Computed values

[r2SCAN] Li [Fm-3m]: volume = 21.0 Å³/atom; vs experiment: volume = 21.35 Å³/atom (diffraction)
[r2SCAN] orthorhombic Th₂NiPt [Amm2]: density = 12.74 g/cm³, energy above competing phases = 24 meV/atom, cohesive energy = 6.38 eV/atom, states at Fermi level = 0.66 per eV per atom
[r²SCAN, harmonic] TlBAs2 [I-42d]: lowest optical phonon at Γ (negative if imaginary) by r2SCAN = 55 cm⁻¹, highest phonon at Γ without the LO shift by r2SCAN = 552 cm⁻¹, lowest phonon among the waves that double the cell (negative if imaginary) by r2SCAN = 42 cm⁻¹, most imaginary phonon (negative, or 0 if there is none) by r2SCAN = 0 cm⁻¹, top of the phonon spectrum by r2SCAN = 563 cm⁻¹, mean phonon frequency by r2SCAN = 241 cm⁻¹
[MACE-MPA-0 (machine-learned potential)] body-centered cubic K, -1.6% (110) biaxial strain: energy relative to the unstrained cell = 0.747 meV/atom, mean in-plane stress, positive in tension = -0.102 GPa
[r2SCAN] Co8Ge [R-3]: density = 8.93 g/cm³, cohesive energy = 4.62 eV/atom, states at Fermi level = 0.88 per eV per atom
[rev-vdW-DF2] alpha-GeSe, two-dimensional structure, 2L (remark: doubtful): cleavage energy = 0.48 J/m2
[r2SCAN] SrRhPdHg [R3m]: shear modulus = 32 GPa, Young's modulus = 86 GPa
[r²SCAN+SOC] cubic TiTaCu₂ [Fm3̄m]: volume = 14.5 Å³/atom
[r²SCAN+U+rVV10] trigonal Rb₂NbVBr₆ [P3̄m1]: largest atomic moment = 2.47 μB, magnetisation = 0.00 T, lead of parallel spins over the best other order = -268 meV per magnetic atom
[r2SCAN] NaCl-type ScAs: density of states within about 0.2 eV of the Fermi level = 0.108 states/eV per atom, Drude plasma energy (mean over directions) = 2.598 eV, resistivity times mean free path, ρλ (mean over directions) = 52.50 10⁻¹⁶ Ω m²
[PBE] hexagonal CaMn₆P₄ [P6̄m2]: net magnetic moment = 0.00 μB/atom
[PET-MAD-S 1.6 (machine-learned potential)] rock-salt SiC [Fm-3m]: energy relative to the wurtzite structure = 786.0 meV/atom
[r²SCAN with spin-orbit coupling] half-Heusler TiPdSn: overall share of the conduction edge's spins on one axis in r2SCAN = 33 %, valley splitting of the valence edge in r2SCAN = 0.000 meV
[r2SCAN] cubic CsPbF₃ [P2₁3]: density = 5.67 g/cm³, cohesive energy = 3.89 eV/atom; vs experiment: CsPbF3 (Pm-3m): density = 6 g/cm³
[MS2] monoclinic ordered Si₀.₅Ge₀.₅ [Cm]: computed smallest direct gap = 1.329 eV
[r²SCAN0] trigonal LiSrAlF₆ [P312]: net magnetic moment = 0.00 μB/atom
[r²SCAN+rVV10] RbTaO3 [R3m]: density = 7.97 g/cm³, cohesive energy = 6.44 eV/atom
[PET-OMAD, quasi-harmonic to first order, on a structure that the potential relaxed and DFT didn't] YAl [Pm-3m]: mean linear thermal expansion at 300 K by a learned potential = 13.3 10⁻⁶/K, mean linear thermal expansion from 300 to 1000 K by a learned potential = 14.0 10⁻⁶/K, mean Grüneisen parameter at 300 K by a learned potential = 1.40, thermal pressure coefficient at 300 K by a learned potential = 2.38 MPa/K, thermal expansion along a at 300 K by a learned potential = 13.3 10⁻⁶/K, thermal expansion along b at 300 K by a learned potential = 13.3 10⁻⁶/K
[r2SCAN] LaAlGe [I41md]: volume = 23.6 Å³/atom; vs experiment: volume = 23.23 Å³/atom (diffraction)
[PBEsol] zinc-blende AlP [F4̄3m], pressure: 6 GPa (remark: without LO-TO splitting): highest zone-center phonon frequency = 468 cm-1; vs experiment: AlP (F-43m) at ambient pressure: zone-centre TO phonon = 54.3 meV
[r²SCAN+rVV10] CsBeBN2 [Cc]: computed band gap = 1.79 eV
[r²SCAN+rVV10] monoclinic ZnSe₇ [C2]: time between a hot electron's emissions of polar phonons = 26.8 fs, cooling rate of a hot electron by polar phonons = 0.442 eV/ps, mass of a hot electron = 0.930 mₑ, difference 1/ε∞ − 1/ε0 behind the cooling = 0.0208
[r2SCAN] KPt2O4 [I41/a]: volume = 14.9 Å³/atom
[PBE] Rb2PtSb2 [Cmcm]: net magnetic moment = 0.00 μB/atom